scheelite ZrGeO$_4$; DFT-r2SCAN; density 6.02 g/cc; energy above the convex hull of competing phases -15 meV/atom; atomisation energy per atom 6.29 eV per atom
CuInMoO5 (C2); DFT-r2SCAN; net magnetization 0.00 μB per atom
YRhH$_4$ (#63); DFT-r2SCAN; ΔE$_f$ -0.59 eV per atom
ZnMnVO$_4$ (#74); r²SCAN+U; density 5.12 g/cc
MnCoSb (#62); DFT-r2SCAN; density 7.89 g/cc; energy above the convex hull of competing phases 137 meV/atom; atomisation energy per atom 3.55 eV per atom; D(E$_F$) 0.16 per eV per atom
CuBeS2 (I-42d); DFT-r2SCAN; volume 15.9 A^3/atom
KGeI$_3$ (#33); DFT-r2SCAN; electronic dielectric constant 5.29
KLiCa$_2$(PO$_4$)$_2$ (#147); DFT-r2SCAN; static k value 9.5
wurtzite ZnS (#186), under uniaxial strain of +0.5% in the [0001] direction; PET-OMat-S (machine-learned potential); volume 20.3 A^3/atom [measured: unstrained ZnS (P63mc): volume = 19.81 Å³/atom (diffraction)]
CsNaIn2Te4 (P4/nbm); r²SCAN+rVV10; density 5.29 g/cc; energy above the convex hull of competing phases 30 meV/atom; atomisation energy per atom 2.95 eV per atom
GaSe (#164); r²SCAN+D4; volume 24.7 A^3/atom [measured: GaSe (P63/mmc): volume = 24.24 Å³/atom (diffraction)]
Ni3MnO4 (R-3m); r²SCAN+U; density 6.41 g/cc; energy above the convex hull of competing phases 11 meV/atom
TlI (#63); PET-OMAD-S (machine-learned potential); ΔE$_f$ -0.71 eV per atom [measured: formation enthalpy = -124 kJ/mol (II, 298 K)]
YPt$_3$Be$_2$ (#191); DFT-PBE; density 12.66 g/cc; energy above the convex hull of competing phases -73 meV/atom; atomisation energy per atom 5.69 eV per atom; D(E$_F$) 0.25 per eV per atom
LiSbS$_2$ (#166); DFT-r2SCAN; ΔE$_f$ -0.73 eV per atom
Al4SbAs3 (P-43m); revPBE+D3(BJ); harmonic average of the effective mass of holes over crystal directions 0.214 m_e